formula, symmetry, system, theory, remark, V/N [A^3/atom], observed
Zr4MgSiC2, P-6m2, -, r2SCAN meta-GGA, -, 17.7, -
NiRuIr6, P4/mmm, -, r2SCAN meta-GGA, -, 13.8, -
Mn5CrO8, C2/m, -, r2SCAN meta-GGA, -, 10.9, -
Mo2AsP, Imm2, -, r2SCAN meta-GGA, -, 15.3, -
TlBaFe2Cl8, C2/m, -, r²SCAN+U+rVV10, -, 29.5, -
CsCl-type YAu, -, -, r²SCAN0, -, 22.9, volume 22.54 Å³/atom (diffraction)
MnAg2, P4/nmm, -, DFT (PBEsol), not the ground state, 15.5, -
Al3PAs2, I-4m2, "biaxial ε∥ = -0.8%, (110) plane", DFT-LDA, -, 21.4, -
Rh3P2, P-4m2, -, HSE06 hybrid DFT, -, 13.6, -
Fe2Co3Ir4, C2/m, -, r2SCAN meta-GGA, -, 12.8, -
Ca2HfNb3Ir4, C222, -, MACE-MPA-0 (machine-learned potential), -, 21.2, -
Cu2Al2SeSTe2, C2, -, r2SCAN meta-GGA, -, 23.5, -